Calculated properties

When rutile FeF₂ (P4₂/mnm, No. 136) is calculated with r2SCAN+U, the ΔE_hull is 0.0 meV/atom and the ρ_calc is 4.24 g/cm3. Measurements on FeF2 (P42/mnm) find a density of 4.28 g/cm³ (rutile). When Y₂MgCu₃Ga₄ (P4̄m2, No. 115) is calculated with DFT (r2SCAN), the reflectance at 450 nm is 46 %, the reflectance at 550 nm is 54 %, the reflectance at 633 nm is 53 % and the reflectance at 650 nm is 53 %. When GeSi₃C₆ (Cm, No. 8) (at 15 gigapascals) is calculated with GFN1-xTB (tight binding) (remark: doubtful: it relaxed to a cell whose proportions differ from the given one's by over 8%), the density of electronic states g(E) within roughly 0.2 eV on either side of the Fermi level is 0.329 states/eV per atom. We ran HSE06+BSE on CsO₃Cl (R3m, No. 160) and found that its electron–hole binding energy of the lowest direct excitonic state is 3.026 eV, its energy of the first bright exciton is 4.975 eV and its index of refraction at 589 nm (excitons included) is 1.659. In the lab, it shows a refractive index of 1.587 (powder, at 589 nm, in the basal plane, grain immersion in white light). We ran r2SCAN+rVV10 on monoclinic SrNb₂O₆(010) on top of tetragonal Cu₂ZnGeS₄(110) and found that its work of separation per unit area is 0.45 J m⁻², its closest atomic contact across the interface is 1.97 Å and its interface dipole potential is -0.69 eV. When a film of CuZn(110) on La₂SiO₅(100) (X1 oxyorthosilicate structure) is calculated with r2SCAN+rVV10 with HSE06 band edges, the n-type barrier height is 2.96 eV. When electron carriers in Y₃CuGeS₇ (P6₃, No. 173) is calculated with HSE06+SOC, the maximum power factor divided by relaxation time at room temperature is 21 ×10¹⁰ W/(m K² s), the maximum power factor divided by relaxation time at 600 K is 37 ×10¹⁰ W/(m K² s) and the maximum power factor divided by relaxation time at 900 K is 41 ×10¹⁰ W/(m K² s). When Bi₂WO₆ (Aea2, No. 41) is calculated with SCAN, the theoretical direct band gap is 2.624 eV. We ran r2SCAN+rVV10 on glassy SiGeZrOx (Si:Ge:Zr = 58:30:12) (remark: a learned potential made the glass; the cells have voids) and found that its specific heat capacity in the harmonic approximation at 100 K is 0.237 J g⁻¹ K⁻¹, its specific heat capacity in the harmonic approximation at 150 K is 0.355 J g⁻¹ K⁻¹, its specific heat capacity in the harmonic approximation at 200 K is 0.451 J g⁻¹ K⁻¹, its specific heat capacity in the harmonic approximation at 250 K is 0.529 J g⁻¹ K⁻¹, its specific heat capacity in the harmonic approximation at room temperature is 0.593 J g⁻¹ K⁻¹ and its specific heat capacity in the harmonic approximation at 400 K is 0.689 J g⁻¹ K⁻¹. We ran HSEsol on SnAs₃ (Pmm2, No. 25) and found that its frequency of the lowest Γ-point optical mode (negative values denote imaginary frequencies) is -114.5 cm^-1. When CrO₂ (Pnma, No. 62) is calculated with Boltzmann equation in the hybrid HSE06 (remark: without scattering by spins), the anisotropy factor κ_lat(max)/κ_lat(min) at room temperature from the BTE with the HSE06 hybrid functional is 2.69, the smallest principal value of the HSE06 BTE lattice thermal conductivity tensor at room temperature is 15.04 W/mK and the Tr(κph)/3 at room temperature at the HSE06 level is 24.47 W/mK. When V₈C₃N₂ (C2/m, No. 12) is calculated with DFT (r2SCAN), the avg. Im ε_inter for λ from 800 to 2500 nm is 41. When tetragonal Ta₂Si(101) on top of monoclinic HfO₂(111) is calculated with r2SCAN+rVV10, the closest atomic contact across the interface is 1.97 Å and the interface dipole potential is 0.259 eV. When Ti₆Pt₇Ga₁₆ (Fm3̄m, No. 225) is calculated with DFT (r2SCAN), the theoretical band-gap energy (incl. SOC) is 0.00 eV. When a substitutional Ge impurity at the P site (GeP) in Ag₂P₃ (C2/m, No. 12) (crystallographic site 4i, (x, y, z) = (0.32, 0, 0.03)) is calculated with r2SCAN with HSE06 band edges, the (0/-) charge transition level above the VBM is 0.03 eV and the (0/-) charge transition level below the CBM is 0.99 eV. We ran hybrid DFT (HSE06) on a (001)-oriented surface of In₄As₃P (Pmm2, No. 25) (top layer In, then AsP, from the bulk band edges) and found that its surface IP is 4.62 eV. We ran DFT (r2SCAN) on Bi₂TiO₅ (Cmcm, No. 63) and found that its electron effective mass m* is 0.65 m₀. When a substitutional F impurity at the O site (FO) in CaTiTeO₆ (P312, No. 149) (in the growth environment that most promotes this defect) is calculated with r2SCAN with HSE06 band edges, the formation energy with the Fermi level at midgap is 0.32 eV. We ran r2SCAN+rVV10 on Rb₈CmO₆ (P1̄, No. 2) and found that its Cm spin moment magnitude (with SOC) is 5.46 μ_B and its total spin magnetization with SOC is 5.87 μB per formula unit. We ran r2SCAN+SOC on ScHfAu4 (P4/mmm) and found that its atomic volume is 18.2 Å³/atom. We ran DFT (r2SCAN) on CaLa₂Mg (Immm, No. 71) and found that its optical dielectric constant (real part, 633 nm) is -12 and its ε″(633 nm) is 19. We ran vdW-DF2 on Rh3P3I5Br (P31m) and found that its frequency of the lowest Γ-point optical mode (negative values denote imaginary frequencies) is 39.62 cm^-1. We ran r2SCAN+U on Mg30ZnNiO32 (P4/mmm) and found that its magnitude of the Ni quadrupole coupling constant is 0.407 MHz and its highest Ni NQR frequency is 0.203 MHz. When PbCrO₄ (P2₁/c, No. 14) is calculated with DFT (r2SCAN), the ΔE_hull is 0.0 meV/atom, the cohesive energy of the solid is 4.71 eV atom⁻¹, the ρ_calc is 6.09 g/cm3 and the E_form (SOC) is -1.704 eV atom⁻¹. Experiment gives it a cohesive energy of 2519.2 kJ/mol (298.15 K, atomisation enthalpy at 298 K), a density of 6.12 g/cm³ (monoclinic, 288 K) and a formation enthalpy of -930.9 kJ/mol (298.15 K).